First-principles data

Mg2Si [Fm-3m], +1.5% biaxial strain in the (110) plane | GGA-PBEsol | volume 21.6 Å^3/atom [observed: unstrained Mg2Si (Fm-3m): volume 21.34 Å³/atom (diffraction)]
Al₂GaScN₄ [Pm], -1.5% biaxial strain in the (100) plane | GGA-PBEsol | volume 11.3 Å^3/atom
AlGaMgGeAs₄ [I4̄] | r2SCANh | volume 23.6 Å^3/atom
Ta3NbGeC3S [C2/m] | r²SCAN | volume 13.4 Å^3/atom
Gd₃Bi₀.₂₅Sb₀.₇₅O₃ [C2/m], random substitutional alloy | r²SCAN | volume 19.4 Å^3/atom
Zr2MnZn6 [P-3m1] | r²SCAN | volume 16.0 Å^3/atom
A-type yttrium sesquioxide | PET-OMat-S (machine-learned potential) | volume 13.7 Å^3/atom [observed: Y2O3 (Ia-3): volume 14.81 Å³/atom (diffraction)]
Ba3SrZn4In4 [Pm] | GGA-PBEsol | volume 27.4 Å^3/atom
ScGe₃O₆H₃ [R3m] | PET-OMAD-S (machine-learned potential) | volume 13.3 Å^3/atom
Zn₄YCa [Immm] | r²SCAN | volume 20.5 Å^3/atom
TiLiBr₄ [P2/m] | r2SCAN+U+rVV10 | volume 25.7 Å^3/atom
YInSe3 [R3m] | r2SCAN+rVV10 | volume 28.9 Å^3/atom
MgSnTe2 [R-3m] | r2SCAN+rVV10 | volume 29.2 Å^3/atom
Ta₂Li₂SeTe₃ [P3m1], at 1 GPa | SCAN | volume 20.8 Å^3/atom
LiNbO3-type ZnGeO3 [R3c] | rigid-ion Morse (force field) | volume 9.4 Å^3/atom
Sn₄Cu₃PtLa₂ [P4̄m2] | r²SCAN | volume 21.9 Å^3/atom
Ge2SeTe [Pmn21], +2.4% biaxial strain in the (010) plane | rev-vdW-DF2 | volume 27.0 Å^3/atom
Tc₈V₆Nb₁₇O₁₆ [P4/mmm] | r²SCAN | volume 12.9 Å^3/atom
bismuth orthoniobate [Cmc2₁] | HSE06 | volume 13.9 Å^3/atom [observed: BiNbO4 (P-1): volume 13.55 Å³/atom (diffraction)]
SnHfY [I4/mmm] | r²SCAN | volume 25.9 Å^3/atom
RuCa₃N₃ [Cmcm] | r²SCAN | volume 15.6 Å^3/atom
Sn₂PtIr [Pmma] | r²SCAN | volume 19.9 Å^3/atom
Be2Pb2PAs3 [C2] | GGA-PBEsol | volume 22.3 Å^3/atom
AgCo₂ [I4/mmm] | EAM (force field) | volume 13.3 Å^3/atom
GaYO₂S [P4mm] | BEEF-vdW | volume 16.0 Å^3/atom
BaSbSi [P6̄m2] | rev-vdW-DF2 | volume 32.6 Å^3/atom
calcite-type gallium orthoborate | HSEsol | volume 8.4 Å^3/atom [observed: volume 8.53 Å³/atom (100 K, diffraction)]
RhPd₂Te₂Se [Pnma] | GGA-PBEsol | volume 19.6 Å^3/atom
Ge₃W₄Te₈I₆ [P312] | r2SCAN+rVV10 | volume 31.0 Å^3/atom
Zn4S3Se [P3m1] | GGA-PBEsol | volume 20.0 Å^3/atom
Cs2Fe(CO3)2 [C2/m] | r2SCAN+U | volume 15.5 Å^3/atom
SnMg₂SiAs₄ [I4̄] | r²SCAN | volume 25.5 Å^3/atom